{"formula": "Pd5YSi", "sg": "P4/mmm", "case": "Pd-site Au (Au(Pd)) (12-fold site), substitution level 1/20", "xc": "WC", "remark": "doubtful: it includes the strain energy of another functional's geometry", "substitutional energy [eV]": 0.33}
{"formula": "Ga8Pd2Rh", "sg": "C2/m", "xc": "r2SCAN", "ρλ product along the least favorable axis [×10⁻¹⁶ Ω m²]": 20.6}
{"formula": "WTiK2N4", "sg": "I-4", "xc": "PBEsol0+SOC", "C33 [GPa]": 84.39, "C44 [GPa]": 25.98, "Hill-averaged Poisson ratio": 0.296, "polycrystalline longitudinal elastic wave velocity vl [km s⁻¹]": 4.802, "S-wave velocity of the polycrystalline material [km s⁻¹]": 2.585, "Debye temperature from elastic constants [K]": 334.7}
{"formula": "WSc2N4", "sg": "Pnma", "xc": "HSEsol", "atomic volume [Å3/atom]": 12.7}
{"formula": "SiGe(100) covered by RhO2", "xc": "r2SCAN", "specific interfacial energy [J m-2]": -5.00}
{"formula": "As8Se9", "sg": "R-3m", "xc": "r2SCAN+rVV10", "arsenic 4s occupation number per atom": 1.9, "mean energy of the filled arsenic 4s states measured from the Fermi level [eV]": -11.02, "arsenic 4p occupation number per atom": 2.8, "selenium 4p occupation number per atom": 4.3, "mean energy of the filled selenium 4p states measured from the Fermi level [eV]": -3.68}
{"formula": "WNa3O4Cl", "sg": "P4/nmm", "case": "T = 300 K", "xc": "r2SCAN", "a-axis lattice thermal conductivity of a single 100 nm grain [W/mK]": 1.1, "b-axis κph within one 100 nm crystallite [W/mK]": 1.1, "κL ∥ c (within one 100 nm grain) [W/mK]": 0.86}
{"formula": "GaAl3N4", "sg": "P-43m", "case": "+0.75% biaxial strain in the (001) plane", "xc": "HSE06", "calculated E_gap [eV]": 4.56, "experiment": "GaAl3N4 (alloy, P63mc): band gap = 5.2 eV (film, doped, 295 K, photoluminescence)"}
{"formula": "La8CuIn2", "sg": "C2/m", "xc": "r2SCAN", "46 component of the elastic stiffness tensor in Voigt notation [GPa]": 0.7}
{"formula": "KLi3FeC6O12", "sg": "C2/c", "xc": "r2SCAN+U", "46 component of the elastic stiffness tensor in Voigt notation [GPa]": 0.4}
{"formula": "GaLaTeO6", "sg": "P312", "xc": "r2SCAN", "calculated E_gap [eV]": 4.04}
{"formula": "Co2ZrLaSi2", "sg": "P-3m1", "case": "-2% isotropic strain within the (0001) plane", "xc": "PBEsol", "N(E) within ~0.2 eV of EF [states/eV per atom]": 0.874, "strain energy per atom [meV atom⁻¹]": 10.00, "mean biaxial stress (tension positive) [GPa]": -4.173}